Task: estimate the PET-OMat-S (machine-learned potential) result for YScIn2N4 in P4mm.
Answer: lowest optical phonon frequency at Γ (imaginary shown as negative) 92.68 cm⁻¹

Q: What does SevenNet-0 (machine-learned potential) give for Cr2FeCoO6 in R3 (remark: without LO-TO splitting)?
A: The highest-frequency Γ mode without LO–TO splitting is 436 cm⁻¹.

Task: estimate the PBE result for Li5Ge2 in Immm.
Answer: ΔE_f -0.26 eV per atom

Task: estimate the r2SCAN+rVV10 result for CsKSnClF3 in P21/m.
Answer: ΔE_f -2.57 eV per atom

Q: What does HSE06 give for SrH2 (strontium hydride) in P42/mnm?
A: The calculated minimum direct energy gap is 3.64 eV, the D_calc is 2.50 g/cm3 and the decomposition energy ΔE_d (compound minus competing phases) is 130 meV atom⁻¹.
When SrH2 (orthorhombic, Pnma) is measured, the density is 3.26 g/cm³.

Task: estimate the PBEsol result for K2PdCl4 in P4/mmm (remark: without LO-TO splitting).
Answer: highest-frequency Γ mode without LO–TO splitting 336 cm⁻¹
In the lab, it shows a highest zone-centre phonon of 332 cm⁻¹ (powder, far-infrared spectrum).

Q: What does PBE give for K3NaCr2O8 in P-3m1?
A: The D_calc is 2.64 g/cm3, the decomposition energy ΔE_d (compound minus competing phases) is -6 meV atom⁻¹ and the cohesive energy is 4.67 eV per atom.
Measurements on it find a density of 2.767 g/cm³ (hexagonal).

Task: estimate the HSE06 result for TlBr (thallium bromide) in P63/mmc.
Answer: calculated minimum direct energy gap 2.52 eV
In the lab, TlBr (CsCl structure, Pm-3m) shows a smallest direct gap of 3.02 eV (4.2 K, X6+ to X6-).

Task: estimate the HSE06@PBE result for c-boron nitride (at 6 GPa).
Answer: calculated VBM–CBM gap 5.88 eV
In experiments on BN (zincblende, F-43m) at ambient pressure, the band gap is 6.4 eV (300 K).

Q: What does PBE give for Mg3Ir2Ga3 in P-6m2?
A: The D_calc is 8.08 g/cm3, the decomposition energy ΔE_d (compound minus competing phases) is -46 meV atom⁻¹, the cohesive energy is 3.80 eV per atom and the N(E_F) is 0.42 per eV per atom.

Q: What does PBE give for CdHgIn2Al2O8 in Pm (-2.4% biaxial strain in the (001) plane)?
A: The strain energy per atom is 10.62 meV atom⁻¹ and the avg. in-plane stress (+ = tension) is -5.638 GPa.

Task: estimate the PBEsol result for K2PdC2 in P-3m1.
Answer: lowest optical phonon frequency at Γ (imaginary shown as negative) 52.64 cm⁻¹, average high-frequency dielectric constant 5.670, directionally averaged lattice thermal conductivity κ_L at 300 K 6.495 W/(m K), in-plane (⊥ c) lattice thermal conductivity at 300 K 1.858 W/(m K), c-axis κ_lat at 300 K 15.77 W/(m K) and mean phonon thermal conductivity κ_ph at 300 K, excluding phonon-isotope scattering 6.657 W/(m K)

Q: What does r2SCAN give for CrFeAlB2 in Cmcm?
A: The D_calc is 5.62 g/cm3, the decomposition energy ΔE_d (compound minus competing phases) is 13 meV atom⁻¹, the cohesive energy is 5.16 eV per atom and the N(E_F) is 0.18 per eV per atom.

Q: What does EAM (force field) give for Ag2CuAl in P3m1?
A: The elastic constant C44 is 24.61 GPa, the VRH Poisson's ratio is 0.364, the longitudinal sound velocity v_l (polycrystalline) is 4.298 km s⁻¹, the polycrystalline transverse sound velocity is 1.985 km s⁻¹ and the θ_D^el is 265.2 K.

Task: estimate the r2SCAN+D3(BJ) result for a two-dimensional structure of H4CdZnO4 in P2/m (1 layer).
Answer: cleavage energy E_cl 0.61 J/m²

Task: estimate the PBE result for TiMn4Co5 in P4/mmm.
Answer: largest atom-resolved magnetic moment 2.97 μB, saturation magnetic polarisation J_s 1.67 T, magnitude of the spin polarization at the Fermi level 79 % and min(E_non-FM) − E_FM 31 meV per magnetic atom

Task: estimate the LDA result for ordered W0.5Mo0.5O3 in P21/m (remark: doubtful: it includes the strain energy of another functional's geometry).
Answer: ΔE_f -2.33 eV per atom

Q: What does PBEsol give for ordered Hg0.5Zn0.5Se in P3m1?
A: The elastic constant C44 is 16.81 GPa, the VRH Poisson's ratio is 0.348, the longitudinal sound velocity v_l (polycrystalline) is 3.418 km s⁻¹, the polycrystalline transverse sound velocity is 1.648 km s⁻¹ and the θ_D^el is 187.2 K.

Q: What does r2SCAN give for ScRh3H4 in Pm-3m?
A: The D_calc is 8.80 g/cm3, the decomposition energy ΔE_d (compound minus competing phases) is 17 meV atom⁻¹, the cohesive energy is 4.09 eV per atom and the N(E_F) is 0.35 per eV per atom.

Q: What does a calculation of effective masses (r2SCAN on HSE06's structure, without spin-orbit coupling) give for Zn2Sb3I in C2/c?
A: The hole effective mass in the lightest direction is 0.36 mₑ, the hole effective mass in the heaviest direction is 3.25 mₑ, the vertical energy spacing from the valence band edge to the next band below is 0.72 eV, the smallest vertical gap to the next band up among states near the conduction band edge is 0.57 eV, the minimum VB1–VB2 splitting over states near the VBM is 0.19 eV and the average effective mass of the heavier carrier (r2SCAN) is 0.70 mₑ.

Task: estimate the r2SCAN+rVV10 result for LaMg3Sb3 in R3m.
Answer: volume per atom 30.7 Å³ per atom

Task: estimate the r2SCAN result for Y2Th5O13 in P1.
Answer: D_calc 8.57 g/cm3, decomposition energy ΔE_d (compound minus competing phases) 57 meV atom⁻¹ and cohesive energy 7.80 eV per atom

Task: estimate the PBE result for the Se_P defect in MoP (molybdenum phosphide) in P-6m2 (under -0.8% of biaxial strain in the (0001) plane, 5.56% Se).
Answer: mean density of states in a window of roughly ±0.4 eV centred on E_F 0.384 states/eV per atom

Task: estimate the PET-OMAD-S (machine-learned potential) result for Y2HfB6 in R-3m.
Answer: volume per atom 11.1 Å³ per atom

Q: What does r2SCAN+rVV10 give for Sn3Se2S4 in C2/m?
A: The magnetic moment is 0.00 μ_B/atom.

Task: estimate the r2SCAN result for Ag4Cl5F3 in Pm (remark: the magnetic order is undecided).
Answer: magnetic moment 0.29 μ_B/atom

Task: estimate the r2SCAN result for SrHfF4 in I4/mcm.
Answer: largest atom-resolved magnetic moment 0.06 μB, saturation magnetic polarisation J_s 0.00 T, magnitude of the spin polarization at the Fermi level 10 % and min(E_non-FM) − E_FM 30 meV per magnetic atom

Task: estimate the PBEsol result for ordered Hf0.5Zr0.5N in P4/mmm (on the lattice of HfZrC2).
Answer: mean density of states in a window of roughly ±0.2 eV centred on E_F 0.337 states/eV per atom, avg. Fermi velocity v_F 9.454 10⁵ m/s, unscreened plasma energy averaged over polarisation directions 8.598 eV, in-plane Drude plasma frequency 8.596 eV, ħω_p,c 8.600 eV and directionally averaged resistivity–mean free path product 6.818 10⁻¹⁶ Ω m²

Task: estimate the HSE06 result for HgCl2·H2O in P21.
Answer: calculated VBM–CBM gap 4.17 eV

Task: estimate the r2SCAN result for AgNbO3 (silver niobate) in I4/mcm.
Answer: D_calc 6.79 g/cm3, decomposition energy ΔE_d (compound minus competing phases) 29 meV atom⁻¹ and cohesive energy 5.63 eV per atom
In experiments on AgNbO3 (phase not stated), the density is 6.8 g/cm³ (theoretical (X-ray) density).

Task: estimate the r2SCAN+U result for Li2CrCl2F2 in Fdd2.
Answer: D_calc 2.62 g/cm3

Q: What does r2SCAN give for corundum-type vanadium sesquioxide in R-3c?
A: The maximum site-projected spin moment is 1.883 μB.
When it is measured, the ordered moment is 1.2 μB (for V).